SrNi2Cu [R3m] by r²SCAN -> colour CIELAB (L*) 78, colour CIELAB (a*) -1, colour CIELAB (b*) 0.00, colour CIELAB (C*) 1
(H5O2)2(SeO4) [P-421c] by r2SCAN+rVV10 -> electron mass (in the ab plane) 0.65 m_e, electron mass (along c) 0.74 m_e
Mn2NF [C2/m] by r²SCAN -> formation energy -1.30 eV per atom
Ac4O4(PO4)Cl [Pmn21] by r²SCAN -> volume 17.9 Å³ per atom
Ni₁₃Si₃ [Im-3m] by r²SCAN -> root-mean-square Fermi velocity 2.25 10⁵ m/s, plasma frequency along a 3.34 eV, plasma frequency along b 3.34 eV, plasma frequency along c 3.34 eV
Ca₂SnO₄ [Cmce] by HSE -> net magnetic moment 0.00 μB per atom
Mg₅Hf [P4/mmm] by r²SCAN -> shear modulus 33.0 GPa, Young's modulus 81.0 GPa, Poisson ratio 0.23, density 3.77 g/cm³, hydrostatic bulk modulus 49.1 GPa, universal anisotropy index 2.3
Ga(111)/CaMg₂N₂(0001) contact by r2SCAN+rVV10 with HSE06 band edges (remark: this method failed a lab check: a barrier's change between two metals on one substrate) -> electron barrier 1.90 eV, hole barrier 1.40 eV
Gd3Al5O12 [Ia-3d] by r²SCAN -> rms displacement along one axis at 298 K (Gd) 0.059 Å, rms displacement along one axis at 298 K (Al) 0.058 Å, rms displacement along one axis at 298 K (O) 0.067 Å
Pt₂B [P6₃/mmc] by revTPSS -> formation energy -0.17 eV per atom
rhombohedral KNbO3 [R3m], -1.5% uniaxial strain along [1-100] by r²SCAN (remark: without LO-TO splitting) -> highest zone-center phonon frequency 605 cm⁻¹ [expt.: unstrained KNbO3 (R3m): highest zone-centre phonon = 600 cm⁻¹ (A1(TO) frequency)]
K₂RuW₃O₁₂ [R-3m] by r²SCAN -> sizes of spin moments (with spin-orbit coupling, Ru) 1.11 μB
InLaPt₄ [F-43m] by MS-B86bl -> volume 18.6 Å³ per atom
monoclinic Ga₂O₃, nearest-neighbor Zn_Ga–Hf_Ga pair by r²SCAN -> binding energy (positive if they attract) (Hf_Ga(+1) + Zn_Ga(0) → Hf_Ga–Zn_Ga(+1)) 0.14 eV, binding energy (positive if they attract) (Hf_Ga(+1) + Zn_Ga(-1) → Hf_Ga–Zn_Ga(0)) 0.56 eV
Fe(110)/Hf-terminated SrHfO₃(101) interface by r2SCAN+rVV10 (remark: this method failed a lab check: a work of adhesion's change between two substrates) -> work of separation 1.88 J/m², work of adhesion (at most twice the metal's surface energy) 1.88 J/m², contact angle 110 degrees
NaNbSe₂ [P6₃/mmc], 600 K by r²SCAN -> cubic forces at classical thermal displacements percent of harmonic 22, four phonon percent of heat carrying phonons scattering 13, tunnelling percent of conductivity 4
Cu2O [Pn-3m], Mg on Cu's site next to Na on Cu's site by HSE (remark: the host may rearrange around Mg_Cu–Na_Cu(-1); the host may rearrange around Mg_Cu(-1)) -> binding energy (positive if they attract) (Fermi level at the conduction band's bottom) 0.73 eV
Ba₂Pd₂Sn [Immm] by r²SCAN -> resistivity times mean free path along worst axis 76.8 ×10⁻¹⁶ Ω m²
largely disordered Tl gate electrode on a-Al₂O₃, with 2 O/nm² at the interface by r²SCAN (remark: a learned potential made the glass; this method failed its lab check) -> effective work function 4.321 eV
Sc₄SnBiN₂ [P-6m2] by r²SCAN -> plasma frequency 4.35 eV, rms Fermi velocity 4.96 ×10⁵ m/s, resistivity times mean free path 14.5 ×10⁻¹⁶ Ω m², lowest plasma frequency 1.86 eV, highest plasma frequency 5.16 eV, resistivity times mean free path along best axis 10.6 ×10⁻¹⁶ Ω m²
Sr₂VN₃ [Cmce] by r2SCAN+SOC -> undoped Seebeck coefficient (a, 900 K) -382 μV/K, undoped Seebeck coefficient (b, 900 K) 377 μV/K
rock-salt InN [Fm-3m], F substituting for N, 12.5% F by HSE -> theoretical gap between filled and empty levels 0.000 eV
Zr₉Mo₄Fe [P6₃/mmc] by r²SCAN -> elastic constant (C11) 164 GPa, elastic constant (C12) 88.3 GPa, elastic constant (C13) 101 GPa, elastic constant (C33) 182 GPa, elastic constant (C44) 32.5 GPa
PrAuSb2 [P4/nmm] by r2SCAN+rVV10 -> wavelength (dip in reflectance) 690 nm, reflectance (dip in reflectance) 51 %
C₁₀H₁₆BrCuN₄S₂ [C2/c] by r2SCAN+rVV10 -> distance to the next valence band 0.00 eV
Rb2MnPdBr6 [Fm-3m] by r2SCAN+U+rVV10 -> energy above hull 46 meV/atom, density 4.61 g/cm³
SrPd₂Si₂ [I4/mmm] by r²SCAN -> colour CIELAB (L*) 80, colour CIELAB (a*) 2, colour CIELAB (b*) 20, colour CIELAB (C*) 20
Mn₂TaAl [P4/mmm] by r2SCAN+SOC -> magnetic anisotropy constant 9.51 MJ/m³, magnetic anisotropy energy 1.7 meV per magnetic atom, magnetic anisotropy field 29 T, magnetic hardness parameter 4.15, bound on the energy product 138 kJ/m³, spin magnetisation 0.83 T
F-43m BAs(110) on Ia-3 Sc2O3(110) by r2SCAN+rVV10 -> work of separation 1.82 J/m², shortest distance across 1.47 Å, interface dipole 3.43 eV
Pb₃ZnS₂Te₂ [P3m1] by GGA-PBEsol -> hole mass (harmonic mean over directions) 0.570 m_e
RbGaAl₂Br₈ [R-3] by r2SCAN+rVV10 -> theoretical least direct gap 4.24 eV
MgIr3 [Imm2] by r²SCAN -> reflectance (450 nm) 63 %, reflectance (550 nm) 62 %, reflectance (633 nm) 64 %, reflectance (650 nm) 65 %